Crystal	Space group	System	Method	Remark	Result	expt.
CsBr	P6₃/mmc	starting prototype: wurtzite	GW (G0W0 from HSE06)	-	calculated direct gap E_g,dir 6.986 eV	CsBr (Pm-3m): band gap = 7.3 eV
sulvanite Cu3VS4	P-43m	-	DFT-r2SCAN	-	closest V–S contact distance 2.20 angstrom; closest Cu–S contact distance 2.29 angstrom	-
KPbTiTaO₆	P4/mmm	-	DFT-r2SCAN	-	average volume per atom 13 Å^3/atom	-
Li2Pt(IO3)6	P3	interstitial Li	r2SCAN with HSE06 band edges	further charges may be stable	(0/+1) donor level above the valence band 2.35 eV; (0/+1) donor level below the conduction band 1.18 eV	-
CrCo₄Ga₃	P4/mmm	-	DFT (LDA)	-	bulk modulus B_0 228 GPa	-
P6₄22 TaSi₂ (10-10)/P31c Si₃N₄ (10-10) interface	-	-	r2SCAN+rVV10	-	minimum distance across the interface d_min 1.74 angstrom; interface dipole (ID) -0.19 eV	-
CaF2	Fm-3m	+1.5% biaxial strain in the (110) plane	DFT (LDA)	-	average volume per atom 13 Å^3/atom	unstrained CaF2 (Fm-3m): volume = 13.58 Å³/atom (diffraction)
Zn₂GeTe₄	I-4	-	r2SCAN+rVV10	-	calculated energy gap 0.6 eV	-
CdHgSeTe	R3m	-	Stillinger-Weber (force field)	-	lowest q = 0 optical phonon frequency ν_opt (minus sign if imaginary) 50.71 cm^-1	-
CsZn₂HP₂O₈	Cmce	-	DFT-r2SCAN	-	ΔE(VB1–VB2) 0.00 eV	-
CaNi2TeO6	R3	-	r2SCAN+U	-	spontaneous polarisation 75.9 μC/cm2; barrier height for polarisation switching, upper bound 200 meV atom⁻¹; upper bound on the polar well depth 61.4 meV atom⁻¹; upper limit of the intrinsic coercive field 144 MV/cm; total-energy difference E(nonpolar reference) − E(polar) 61.4 meV atom⁻¹	-
Cu₂O(SO₄)	C2/c	-	r2SCAN+U	-	signed distance to the hull of all other phases (positive above) 42 meV atom⁻¹	-
Eu₂MnH₆	Fm-3m	-	DFT-r2SCAN	-	average volume per atom 11 Å^3/atom	-
Ca₃V₂O₈	C2/m	-1.5% uniaxial deformation along [010]	HLE16	doubtful	average electron effective mass 3.24 m₀	-
Ag₈Ga	I4/mmm	-	WC	-	calculated energy gap 0.0 eV	-
Mo₂S₂SeTe	-	ultrathin sheet	HSE12s	doubtful	E_vac − E_CBM 4.3 eV	-